DFT results

According to DFT-LDA, CsTaBr6 (space group C2/m) (remark: doubtful: it includes the strain energy of another functional's geometry) has a formation energy of -1.44 eV/atom.
At the r2SCAN meta-GGA level, ScPd2Ga2Sn (space group P-3m1) shows a formation energy of -0.59 eV/atom.
At the r2SCAN meta-GGA level, tetragonal HfGeO₄ (space group P-42₁m) shows a formation energy of -2.70 eV/atom.
According to r2SCAN meta-GGA, orthorhombic Al₂YO₃N (space group Cmcm) has a formation energy of -2.91 eV/atom.
At the r2SCAN meta-GGA level, a randomly mixed alloy of Cu₀.₄₉₂Rh₀.₅₀₈ (space group Fm-3m) shows a formation energy of 0.06 eV/atom.
At the revPBE+D3 level, cubic TiEuO₃ shows a formation energy of -3.13 eV/atom.
According to r2SCAN meta-GGA, tetragonal CuIrNi₂ (space group P4/mmm) has a formation energy of 0.05 eV/atom.
According to r2SCAN meta-GGA, hexagonal ZrHf₂B₆ (space group P6/mmm) has a formation energy of -1.07 eV/atom.
According to DFT (PBEsol), trigonal IrLiCsCl₆ (space group P312) has a formation energy of -1.18 eV/atom.
At the DFT (PBEsol) level, cubic RuScBa₂O₆ (space group Fm-3m) (remark: not the ground state) shows a formation energy of -2.57 eV/atom.
At the DFT (PBEsol) level, tetragonal CdCu₂SiS₄ (space group I-42m) shows a formation energy of -0.56 eV/atom.
According to r2SCAN+U, Rb6ZnFeO5 (space group Cm) has a formation energy of -1.43 eV/atom.
According to r2SCAN+U+rVV10, trigonal Co₂KCs₃Cl₈ (space group P-3m1) has a formation energy of -1.77 eV/atom.
At the r2SCAN meta-GGA level, tetragonal NbScSi (space group P4/nmm) shows a formation energy of -0.69 eV/atom.
According to DFT (PBEsol), trigonal MgSb₂O₆ (space group P-31m) has a formation energy of -1.75 eV/atom. Experiment gives MgSb2O6 (bystromite (tetragonal), P42/mnm) a formation enthalpy of -1743 kJ/mol, or -2.007 eV/atom (powder, 298.15 K, high-temperature oxide melt solution calorimetry).
At the r2SCAN+rVV10 level, monoclinic RbN₂H₆Te (space group C2/c) shows a formation energy of -0.48 eV/atom.
At the r2SCAN meta-GGA level, monoclinic TaCr₃Ag₂S₈ (space group Pm) shows a formation energy of -0.84 eV/atom.
According to r2SCAN meta-GGA, tetragonal Ru₅Zr₂ScSi₂ (space group P4/mbm) has a formation energy of -0.77 eV/atom.
According to r2SCAN meta-GGA, orthorhombic Al₂La₃ (space group Imm2) has a formation energy of -0.38 eV/atom.
According to r2SCAN meta-GGA, monoclinic SnVHf₂S₈ (space group P2/m) (remark: doubtful: it includes the strain energy of another functional's geometry) has a formation energy of -1.24 eV/atom.
According to r2SCAN meta-GGA, Mg2RhSi (space group P63/mmc) has a formation energy of -0.58 eV/atom.
According to r2SCAN+rVV10, tetragonal Ba₈P₄OF₂ (space group I4/mmm) has a formation energy of -2.02 eV/atom.
At the r2SCAN meta-GGA level, tetragonal La₂O₂ICl (space group P4mm) shows a formation energy of -3.27 eV/atom.
At the r2SCAN meta-GGA level, rhombohedral CoV₃Zr₂ (space group R-3m) shows a formation energy of -0.10 eV/atom.
According to r2SCAN meta-GGA, tetragonal ZnNi₆Nb (space group P4/mmm) has a formation energy of -0.23 eV/atom.
At the HSE06 hybrid DFT level, Ba3AlN3 (space group P21/c) shows a formation energy of -0.70 eV/atom.
At the DFT (PBEsol) level, cubic Co₄LuNaO₈ (space group F-43m) shows a formation energy of -1.59 eV/atom.
According to WC, orthorhombic ordered Hf₁.₅Ti₀.₅Ge (space group Fmm2) has a formation energy of -0.66 eV/atom.
At the r2SCAN meta-GGA level, orthorhombic OsInO₄ (space group P2₁2₁2) shows a formation energy of -1.38 eV/atom.
At the r2SCAN meta-GGA level, orthorhombic HgMg₂ (space group Pnma) shows a formation energy of -0.23 eV/atom. In experiments on HgMg2 (phase not stated), the formation enthalpy is -79.9 kJ/mol (298 K, Knudsen effusion mass spectrometry).
At the HSE06 hybrid DFT level, hexagonal Ta₄Ba₅O₁₅ (space group P6₃mc) shows a formation energy of -3.10 eV/atom.
At the r2SCAN+D3(BJ)-ATM level, KAlO2 (space group P63/mmc) shows a formation energy of -2.66 eV/atom. Experimentally, KAlO2 (Pbca) has a formation enthalpy of -1141 kJ/mol (298 K).